Compound & Symmetry & System & Method & Remark & Result & expt. \\
\hline
CsEr2Cu3S5 & Cmcm & - & HSE06 hybrid DFT & 4f levels left out & theoretical band gap 2.47 eV & - \\
In4Se3 & Pnnm & temperature: 300 K & r²SCAN+rVV10 & - & lattice thermal conductivity (a) 0.66 W/(m K); lattice thermal conductivity (b) 0.56 W/(m K); lattice thermal conductivity (c) 1.2 W/(m K) & thermal conductivity 0.84 W/(m K) (polycrystal, 323 K, less the electrons' part, laser flash), thermal conductivity 1 W/(m K) (polycrystal, 298 K, spark plasma sintered, micron-sized grains) \\
Hf2PdPt3 & P4mm & - & r2SCAN meta-GGA & - & interband ε2 (3 eV) 12; interband ε2 (5 eV) 15 & - \\
(102) Ga4GeSb2Te surface & I-42m & - & r2SCAN meta-GGA & - & surface energy 0.59 J/m2 & - \\
Y3Rh4Zn & R-3m & - & r2SCAN meta-GGA & - & states at the Fermi level per eV per atom of its element (Y 4d) 0.32; states at the Fermi level per eV per atom of its element (Rh 4d) 0.20; states at the Fermi level per eV per atom of its element (Zn 3d) 0.007 & - \\
Cu6Sn5(100) on top of TiO2(101) [I41/amd] & - & - & r²SCAN+rVV10 & this method failed a lab check: work of separation & work of separation 0.68 J/m² & - \\
CdBe4Te5 & I-4 & - & HSEsol & - & static dielectric constant 8.6 & - \\
GaAl2N3 & I4/mmm & -1.6% biaxial strain in the (001) plane & PBEsol on HSE06 bands+SOC & - & electron mobility at 300 K (mean over directions) 252.5 cm²/(V s); electron mobility at 300 K (in the strained plane, on average) 284.2 cm²/(V s); electron mobility at 300 K (normal to the strained plane) 189.1 cm²/(V s) & - \\
YAlO3 & R-3 & - & DFT (PBEsol) & - & hole mass (harmonic mean over directions) 1.659 m_e; shear modulus (Hill average) 69.71 GPa; Young's modulus (Hill average) 185.0 GPa; elastic constant C11 302.9 GPa; elastic constant C12 158.6 GPa & - \\
TiV12Al3 & Pmmm & - & r2SCAN meta-GGA & - & electrons per atom (filled shells, Ti 3d) 3.0; band centre from the Fermi level (filled shells, Ti 3d) -1.38 eV; electrons per atom (filled shells, V 3d) 4.0; band centre from the Fermi level (filled shells, V 3d) -1.41 eV; electrons per atom (filled shells, Al 3p) 2.7; band centre from the Fermi level (filled shells, Al 3p) -2.64 eV & - \\
Ni3Si4 & R-3m & - & r2SCAN meta-GGA & - & bulk modulus 175 GPa & - \\
GaAs1−xSbx (x = 0.6875)/AlAs heterojunction on a (001) In0.25Ga0.75As substrate & - & - & HSE06+SOC & - & electron barrier from the first layer into the second -0.157 eV; hole barrier from the first layer into the second 1.27 eV; theoretical first layer's gap 0.727 eV; theoretical second layer's gap 1.84 eV & - \\
Hf2Nb2WC5 & R3m & at 3 GPa & DFT (PBEsol) & - & theoretical band gap 0.00 eV & - \\
β-Si3N4 & - & vacancy–C defect pair (Vac_N–C_Si) & HSE06 hybrid DFT & C_Si–v_N can rearrange into a lower defect & net spin moment (charge +3) 0 μB; net spin moment (charge +1) 0 μB; net spin moment (charge 0) 1 μB; net spin moment (charge -1) 0 μB; net spin moment (charge -2) 1 μB & - \\
ZrO2-HfO2 glass (molar ratio 61:39) & - & - & r²SCAN+rVV10 & a learned potential made the glass; this method failed its lab check; its conductivities tend to be low & Allen-Feldman thermal conductivity (100 K) 0.444 W/(m K); Allen-Feldman thermal conductivity (150 K) 0.631 W/(m K); Allen-Feldman thermal conductivity (200 K) 0.768 W/(m K); Allen-Feldman thermal conductivity (250 K) 0.865 W/(m K); Allen-Feldman thermal conductivity (400 K) 1.02 W/(m K); Allen-Feldman thermal conductivity (500 K) 1.06 W/(m K) & - \\
Ba4BiSbN & I4mm & - & r²SCAN+rVV10 & - & field gradient Vzz (Bi) -12.4 ×10²¹ V/m²; field gradient's asymmetry (Bi) 0.00; quadrupole coupling size (Bi) 126 MHz; highest NQR line (Bi) 21.0 MHz; field gradient Vzz (Sb) -4.49 ×10²¹ V/m²; field gradient's asymmetry (Sb) 0.00 & - \\
Au2HgGeTe4 & I-42m & - & HISS & - & volume 31.0 Å³/atom & - \\
K2RaNb2O7 & I4/mmm & - & r2SCAN meta-GGA & - & field gradient Vzz (Nb) -5.06 ×10²¹ V/m²; field gradient's asymmetry (Nb) 0.00; quadrupole coupling size (Nb) 39.2 MHz; highest NQR line (Nb) 6.53 MHz & - \\
Tl3NbS4 & I-43m & holes & HSE06+SOC & - & highest power factor over relaxation time (300 K) 26 ×10¹⁰ W/(m K² s); highest power factor over relaxation time (600 K) 45 ×10¹⁰ W/(m K² s); highest power factor over relaxation time (900 K) 54 ×10¹⁰ W/(m K² s) & - \\
Ni3NbO6 & Pbcn & - & r²SCAN+U & - & density 5.84 g/cm³; energy above competing phases 45 meV/atom & - \\
Sr4Zn3In & I4/mmm & - & r2SCAN meta-GGA & - & colour CIELAB (L*) 83; colour CIELAB (a*) -1; colour CIELAB (b*) -2; colour CIELAB (C*) 2 & - \\
ScNbMn4 & R3m & - & r2SCAN meta-GGA & - & states at the Fermi level per eV per atom of its element (Sc 3d) 0.57; states at the Fermi level per eV per atom of its element (Nb 4d) 0.99; states at the Fermi level per eV per atom of its element (Mn 3d) 0.52 & - \\
Ga2Te5 & Cmc21 & at 600 K & r²SCAN+rVV10 & - & cubic forces at classical thermal displacements percent of harmonic 26; four phonon percent of heat carrying phonons scattering 17; tunnelling percent of conductivity 8 & - \\
Zr12Tl3Sn & Pmmm & - & r2SCAN meta-GGA & the magnetic order is undecided & magnetic moment 0.10 μB/atom & - \\
Ba2Mn2O5 & Pbam & - & r²SCAN+U & - & vibrational free energy (50 K) 54 meV/atom; vibrational free energy (100 K) 52 meV/atom; vibrational free energy (200 K) 41 meV/atom; vibrational free energy (298 K) 22 meV/atom; vibrational free energy (600 K) -76 meV/atom; vibrational free energy (1000 K) -263 meV/atom & - \\
YNiZn2 & Cmcm & - & r2SCAN meta-GGA & - & absorption of a small sphere in water (400 to 700 nm) 24 μm²/μm³; absorption of a small sphere in water (700 to 1350 nm) 4.6 μm²/μm³ & - \\
spinel ZnIn2O4 & - & - & r²SCAN shifted to the HSE06 gap & - & refractive index at long wavelengths 1.97; electronic permittivity 3.86; refractive index at 589 nm 2.02; Abbe number 21; onset of direct absorption at 1 per μm 3.42 eV; theoretical onset above band gap 0.47 eV & - \\
Ti2NbSb & Ama2 & -0.75% biaxial strain in the (001) plane & DFT (PBEsol) & - & volume 17.3 Å³/atom & - \\
Zr2CAs & P63/mmc & - & r2SCAN meta-GGA & - & density of states within about 0.2 eV of the Fermi level 0.479 states/eV per atom & - \\
AgMn(PO4)2 & P-1 & - & r²SCAN+U & - & elastic constant (C24) -1.4 GPa; elastic constant (C25) 10.5 GPa; elastic constant (C26) -5.0 GPa; elastic constant (C34) 15.5 GPa; elastic constant (C35) 29.5 GPa; elastic constant (C36) 9.9 GPa & - \\
Mn3Pt5 & P4/mmm & - & DFT (PBEsol) & not the ground state & formation energy -0.22 eV/atom & - \\
PdCu2Au & P4/mmm & - & r2SCAN meta-GGA & - & states at the Fermi level 0.26 per eV per atom & - \\